We ran r2SCAN meta-GGA on Mn₂FeNi (space group I-4m2, no. 119) and found that its N(E_F) is 0.57 per eV per atom.
We ran optB86b-vdW on Cu₄Zn (space group I4/mmm, no. 139) and found that its net magnetic moment μ is 0.00 μB/atom.
We ran r²SCAN+rVV10 with HSE06 band edges on SrTiO₃ (100) covered by MoSe₂ (0001) and found that its valence band offset ΔE_v (positive if lower in SrTiO₃) is 1.70 eV and its conduction band offset ΔE_c (positive if lower in SrTiO₃) is -0.232 eV.
When LiZnBeAlS₄ (space group P2₁, no. 4) is calculated with r2SCAN meta-GGA, the formation energy per atom is -1.26 eV atom⁻¹.
We ran r²SCAN+rVV10 on the 237Np Mössbauer effect in K₂CeNp₂S₆ (space group C2/m, no. 12) and found that its δ(Np) relative to NpAl₂ is 14 mm/s.
We ran r2SCAN meta-GGA on a La₄Ti₃O₁₂(11-23) slab (space group R-3, no. 148) and found that its specific surface energy is 1.19 J m-2.
We ran r2SCAN meta-GGA on Ni₂Rh₅Pt₂ (space group C2/m, no. 12) and found that its net magnetic moment μ is 0.67 μB/atom.
When NiSe2 (space group P-3m1) is calculated with r²SCAN+rVV10, the cell volume per atom is 18.0 Å3/atom. Experimentally, NiSe2 (Pa-3) has a volume of 17.65 Å³/atom (diffraction).
When Na₂AcCrH₈ (space group P-3m1, no. 164) is calculated with r2SCAN meta-GGA, the calculated minimum direct band gap is 2.38 eV and the bandgap calculated with spin–orbit coupling (SOC) is 2.38 eV.
When Y3As2P (space group Fddd) is calculated with r2SCAN meta-GGA, the average Bader charge of Y is 1.84 e, the average Bader charge of As is -1.82 e and the average Bader charge of P is -1.89 e.
When TiFe₆Al (space group P4/mmm, no. 123) is calculated with r2SCAN meta-GGA, the free-carrier plasma energy without interband screening is 3.54 eV, the minimum unscreened plasma energy over polarizations is 3.11 eV, the position of the lowest plasmon resonance is 18.17 eV, the localised surface plasmon Q factor (−ε_1/ε_2) for 633 nm light is 0.15, the fraction of incident sunlight absorbed by an opaque specimen is 39 % and the luminous transmittance T_lum for a 10 nm thin film is 20 %.
When Sc₆SbAs₅ (space group C2/m, no. 12) is calculated with HSE06 hybrid DFT, the calculated band gap is 0.00 eV.
When a fluorine-on-oxygen substitution (F_O) in SrAu₂O₄ (space group I4₁/a, no. 88) (equilibrated with the crystal's decomposition phases) is calculated with r²SCAN with HSE06 band edges (remark: further charges may be stable), the defect formation enthalpy with the Fermi energy at midgap is 2.14 eV.
We ran r2SCAN meta-GGA on a barium-on-lutetium substitution (Ba_Lu) (site 2 of 3) in YLuO₃ (space group Cm, no. 8) (1 out of 6) and found that its energy of substitution is 5.34 eV.
When MgHg2CdSe4 (space group I-42m) is calculated with r²SCAN+rVV10, the energy above the hull (EAH) is 28 meV atom⁻¹, the E_coh is 2.58 eV atom⁻¹, the volumetric mass density is 6.32 g cm⁻³ and the SOC-corrected formation energy is -0.654 eV atom⁻¹.
When Au₂Al₃ (space group P-3m1, no. 164) is calculated with r2SCAN meta-GGA, the volumetric mass density is 8.917 g cm⁻³, the ⟨d_NN⟩ is 2.581 Å, the a-axis length is 4.286 Å, the cell parameter along the c axis is 5.559 Å and the mean distance d_avg of the 11 nearest atoms from the Au site is 2.875 Å.